Computed values

Task: estimate the r2SCAN+rVV10 result for C8H20Br2N2 (space group P21/c).
Answer: enthalpy of formation -0.21 eV atom⁻¹

Task: estimate the RPA@PBEsol result for Heusler MnCo₂Si (space group Fm-3m) (remark: doubtful: it includes the strain energy of another functional's geometry).
Answer: enthalpy of formation -0.37 eV atom⁻¹
In the lab, MnCo2Si (Fm-3m) shows a formation enthalpy of -169 kJ/mol (at 298 K, by direct synthesis calorimetry).

Task: estimate the r2SCAN+U result for NiMnTi2O6 (space group R3).
Answer: enthalpy of formation -2.66 eV atom⁻¹

Q: What does LDA give for Ca3W2O7 (space group I4/mmm) (remark: doubtful: it includes the strain energy of another functional's geometry)?
A: The enthalpy of formation is -2.79 eV atom⁻¹.

Task: estimate the PET-OMat-S (machine-learned potential) result for Ni6Cu2Zn (space group Fmmm).
Answer: enthalpy of formation -0.04 eV atom⁻¹

Q: What does r2SCAN+rVV10+SOC give for Cd₂SbAsS₄Br₂ (space group Cm)?
A: The enthalpy of formation is -0.68 eV atom⁻¹.

Q: What does HSE06 give for C15 GdPt₂?
A: The enthalpy of formation is -1.16 eV atom⁻¹.
Measurements on GdPt2 (Fd-3m) find a formation enthalpy of -299.9 kJ/mol (powder, direct synthesis calorimetry).

Task: estimate the WC result for SnTe (space group Pm-3m).
Answer: enthalpy of formation -0.10 eV atom⁻¹
In the lab, SnTe (Fm-3m) shows a formation enthalpy of -60.7 kJ/mol (298 K).

Q: What does r2SCAN give for LiRu (space group P-3m1)?
A: The enthalpy of formation is 0.08 eV atom⁻¹.

Task: estimate the r2SCAN result for Mg₂Cu₃Ge₂ (space group C2/m).
Answer: enthalpy of formation -0.08 eV atom⁻¹

Q: What does PBEsol give for Mg₂Zr₂Ag (space group I4/mmm)?
A: The enthalpy of formation is -0.11 eV atom⁻¹.

Task: estimate the r2SCAN result for UBiTe (space group P4/nmm).
Answer: enthalpy of formation -0.85 eV atom⁻¹

Task: estimate the r2SCAN result for NiCu₃ (space group P4/mmm).
Answer: enthalpy of formation 0.03 eV atom⁻¹

Q: What does r2SCAN give for CuZn₂SeO₆ (space group C2/c)?
A: The enthalpy of formation is -1.03 eV atom⁻¹.

Task: estimate the r2SCAN result for Au₂Ga₂Sn (space group P6₃/mmc).
Answer: enthalpy of formation -0.20 eV atom⁻¹

Q: What does SCAN+rVV10 give for ScAsS (space group P4/nmm) (remark: doubtful: it includes the strain energy of another functional's geometry)?
A: The enthalpy of formation is -1.58 eV atom⁻¹.